DFT results

Ag₃Sn(100) [Pmmn] deposited on HfO₂(101) [P4₂/nmc] by r²SCAN+rVV10 with HSE06 band edges (remark: this method failed a lab check: a barrier's change between two metals on one substrate) → electron barrier 2.36 eV, hole barrier 3.94 eV
Sc4C2SbSe (P-6m2) by PBEsol+SOC → phonon energy below which half of the resistivity at 77 K lies 5.8 meV
KSrSiO₃F (#187) by DFT (LDA) → volume 16.9 Å³/atom
TlCdBr₃(001) surface (#62), 22.8 Å thick film by HISS → surface ionization energy 7.16 eV
Sr₂LaAlO₅ (#57) by an estimate of Ce³⁺'s light (r²SCAN+U ΔSCF and a learned potential's force constants) → estimated Stokes shift of Ce³⁺ 0.31 eV, estimated width of each of Ce³⁺'s two emission bands at 300 K 227 meV
Zr(PO₄)F (#15), native F interstitial by DFT-HSE06 → transition level above valence band (0/-1) 0.87 eV, transition level below conduction band (0/-1) 5.27 eV
Ag₂CdSiS₄ (#31), at 300 kelvin by DFT-r2SCAN → cubic forces at classical thermal displacements percent of harmonic 21, four phonon percent of heat carrying phonons scattering 24, tunnelling percent of conductivity 19
strontium hafnate (#148) by TASK → calculated band gap 6.79 eV; vs experiment: SrHfO3 (cubic perovskite, Pm-3m): band gap = 6.1 eV
C₁₄H₁₆Cu₂N₈S₄ (#2) by HSE06+D3(BJ) → largest spin moment on one atom 0.591 μB
film of AuSn₄(010) [Ccce] on BaAg₂(011) [Imma] by r²SCAN+rVV10 → work of separation 1.21 J/m², shortest distance across 2.77 Å, contact potential 1.92 eV
InGa₅B₂Sb₈ (#160), uniaxial strain ∥ [112̄0]: -1% by DFT-PBEsol → lowest optical phonon at the zone centre (negative if imaginary) 22.55 cm⁻¹
potassium fluoride (#225), r²SCAN-relaxed geometry by LAK → calculated least direct gap 6.60 eV; vs experiment: band gap = 11.0 eV (rock-salt, approximate)